crystal; symmetry; expt.; method; result
Pd₅B; P2₁/c, no. 14; -; r2SCAN; "modulus of rigidity 44 GPa; Young's modulus E 121 GPa"
SrPdO₃; P6₃mc, no. 186; -; r2SCAN; "modulus of rigidity 19.9 GPa; Young's modulus E 54.6 GPa; Poisson's ratio σ 0.37; crystal density 5.77 g/cm3; hydrostatic bulk modulus 69.1 GPa; universal elastic anisotropy index 29"
ScMn₆Ga₂Ge₄; P6̄m2, no. 187; -; r2SCAN; "modulus of rigidity 76.3 GPa; Young's modulus E 179 GPa; Poisson's ratio σ 0.17; crystal density 6.90 g/cm3; hydrostatic bulk modulus 88.2 GPa; universal elastic anisotropy index 0.09"
Cu3Ag; P-1; -; r2SCAN; "modulus of rigidity 36.3 GPa; Young's modulus E 100 GPa; Poisson's ratio σ 0.38; crystal density 9.56 g/cm3; hydrostatic bulk modulus 141 GPa; universal elastic anisotropy index 3.3"
Ti6Sn2N; P-3m1; -; r2SCAN; "modulus of rigidity 43 GPa; Young's modulus E 117 GPa"
Cr2VS4; C2/m; -; r2SCAN; "modulus of rigidity 57.8 GPa; Young's modulus E 140 GPa; Poisson's ratio σ 0.21; crystal density 4.01 g/cm3; hydrostatic bulk modulus 80.1 GPa; universal elastic anisotropy index 0.19"
WMoRhIr; Pmmm, no. 47; -; r2SCAN; "modulus of rigidity 181 GPa; Young's modulus E 458 GPa; Poisson's ratio σ 0.27; crystal density 16.3 g/cm3; hydrostatic bulk modulus 325 GPa; universal elastic anisotropy index 0.80"
α′H-Ca₂SiO₄; -; "density = 2.97 g/cm³ (γ (shannonite)); Ca2SiO4 (P21/c): bulk modulus = 103 GPa (powder); Ca2SiO4 (phase not stated): Young's modulus = 140 GPa"; r2SCAN; "modulus of rigidity 47.0 GPa; Young's modulus E 123 GPa; Poisson's ratio σ 0.31; crystal density 3.15 g/cm3; hydrostatic bulk modulus 109 GPa; universal elastic anisotropy index 0.20"
La₃BiO₆; R3̄, no. 148; -; r2SCAN; "modulus of rigidity 40.7 GPa; Young's modulus E 110 GPa; Poisson's ratio σ 0.35; crystal density 6.61 g/cm3; hydrostatic bulk modulus 120 GPa; universal elastic anisotropy index 0.30"
Au₃ScO₆; P1̄, no. 2; -; r2SCAN; "modulus of rigidity 39.3 GPa; Young's modulus E 106 GPa; Poisson's ratio σ 0.35; crystal density 9.01 g/cm3; hydrostatic bulk modulus 88.5 GPa; universal elastic anisotropy index 9.2"
C₁₃H₁₄Br₂Ti; C2/c, no. 15; -; r2SCAN+rVV10; "modulus of rigidity 5.0 GPa; Young's modulus E 13.0 GPa; Poisson's ratio σ 0.31; crystal density 2.00 g/cm3; hydrostatic bulk modulus 11.4 GPa; universal elastic anisotropy index 1.9"
Sr₃CrO₅; P4/ncc, no. 130; -; r2SCAN+U; "modulus of rigidity 41 GPa; Young's modulus E 99 GPa"
Nb₃VWReB₄; Pm, no. 6; -; r2SCAN; "modulus of rigidity 204 GPa; Young's modulus E 497 GPa"
ZrTa₄Nb₅; P4/mmm, no. 123; -; r2SCAN; "modulus of rigidity 42.6 GPa; Young's modulus E 118 GPa; Poisson's ratio σ 0.38; crystal density 11.5 g/cm3; hydrostatic bulk modulus 168 GPa; universal elastic anisotropy index 0.17"
YNi₃Al₉; R32, no. 155; -; r2SCAN; "modulus of rigidity 85.8 GPa; Young's modulus E 206 GPa; Poisson's ratio σ 0.20; crystal density 4.08 g/cm3; hydrostatic bulk modulus 114 GPa; universal elastic anisotropy index 0.02"
Dy3Ni6Si2; Im-3m; -; r2SCAN; "modulus of rigidity 74.8 GPa; Young's modulus E 188 GPa; Poisson's ratio σ 0.26; crystal density 9.04 g/cm3; hydrostatic bulk modulus 130 GPa; universal elastic anisotropy index 0.21"
Dy₄Hg₅Zn₂; P2/m, no. 10; -; r2SCAN+rVV10; "modulus of rigidity 28 GPa; Young's modulus E 74 GPa"
Ni₂PtTe₆; C2/m, no. 12; -; r2SCAN+rVV10; "modulus of rigidity 30.5 GPa; Young's modulus E 77.4 GPa; Poisson's ratio σ 0.27; crystal density 8.49 g/cm3; hydrostatic bulk modulus 48.5 GPa; universal elastic anisotropy index 2.1"
Ti₃TaMn₂; P4/mmm, no. 123; -; r2SCAN; "modulus of rigidity 48.0 GPa; Young's modulus E 128 GPa; Poisson's ratio σ 0.33; crystal density 8.15 g/cm3; hydrostatic bulk modulus 126 GPa; universal elastic anisotropy index 0.38"
Ti₈Pd₃Ag; P4/mmm, no. 123; -; r2SCAN; "modulus of rigidity 56.8 GPa; Young's modulus E 150 GPa; Poisson's ratio σ 0.32; crystal density 6.89 g/cm3; hydrostatic bulk modulus 141 GPa; universal elastic anisotropy index 1.7"
Fe₂Ga₃Ge; Fd3̄m, no. 227; -; r2SCAN; "modulus of rigidity 53 GPa; Young's modulus E 133 GPa"
CaIr4In2Ge4; I-42m; -; r2SCAN; "modulus of rigidity 82.5 GPa; Young's modulus E 209 GPa; Poisson's ratio σ 0.27; crystal density 10.6 g/cm3; hydrostatic bulk modulus 149 GPa; universal elastic anisotropy index 0.33"
Sr₆AuZn; I4/mmm, no. 139; -; r2SCAN; "modulus of rigidity 11.5 GPa; Young's modulus E 28.8 GPa; Poisson's ratio σ 0.25; crystal density 3.99 g/cm3; hydrostatic bulk modulus 19.2 GPa; universal elastic anisotropy index 0.47"
Ca2Ag4Zn3Ga; P-4m2; -; r2SCAN; "modulus of rigidity 10.8 GPa; Young's modulus E 30.7 GPa; Poisson's ratio σ 0.42; crystal density 6.36 g/cm3; hydrostatic bulk modulus 62.9 GPa; universal elastic anisotropy index 4.8"
Pd₆AuHg; C2/m, no. 12; -; r2SCAN; "modulus of rigidity 43 GPa; Young's modulus E 120 GPa"
Sc₃HfCo₈; R3m, no. 160; -; r2SCAN; "modulus of rigidity 31.7 GPa; Young's modulus E 88.4 GPa; Poisson's ratio σ 0.40; crystal density 7.98 g/cm3; hydrostatic bulk modulus 143 GPa; universal elastic anisotropy index 3.9"
Mg₃TeSe₂; Cmc2₁, no. 36; -; r2SCAN+rVV10; "modulus of rigidity 15 GPa; Young's modulus E 41 GPa"
Sc4CuZn2Al; R-3m; -; r2SCAN; "modulus of rigidity 48.0 GPa; Young's modulus E 121 GPa; Poisson's ratio σ 0.26; crystal density 4.55 g/cm3; hydrostatic bulk modulus 84.7 GPa; universal elastic anisotropy index 1.4"
Mo₂CoIr₅; Amm2, no. 38; -; r2SCAN; "modulus of rigidity 178 GPa; Young's modulus E 453 GPa; Poisson's ratio σ 0.27; crystal density 17.9 g/cm3; hydrostatic bulk modulus 333 GPa; universal elastic anisotropy index 0.09"
SrPd₂Bi₂; P2₁/m, no. 11; -; r2SCAN+rVV10; "modulus of rigidity 16.6 GPa; Young's modulus E 46.5 GPa; Poisson's ratio σ 0.40; crystal density 9.50 g/cm3; hydrostatic bulk modulus 74.8 GPa; universal elastic anisotropy index 0.44"
TiV₂MoO₆; R3, no. 146; -; r2SCAN+U; "modulus of rigidity 50.3 GPa; Young's modulus E 139 GPa; Poisson's ratio σ 0.39; crystal density 5.28 g/cm3; hydrostatic bulk modulus 203 GPa; universal elastic anisotropy index 3.1"
MgZn2Cr3O8; R-3m; -; r2SCAN+U; "modulus of rigidity 84.4 GPa; Young's modulus E 221 GPa; Poisson's ratio σ 0.31; crystal density 5.07 g/cm3; hydrostatic bulk modulus 189 GPa; universal elastic anisotropy index 0.39"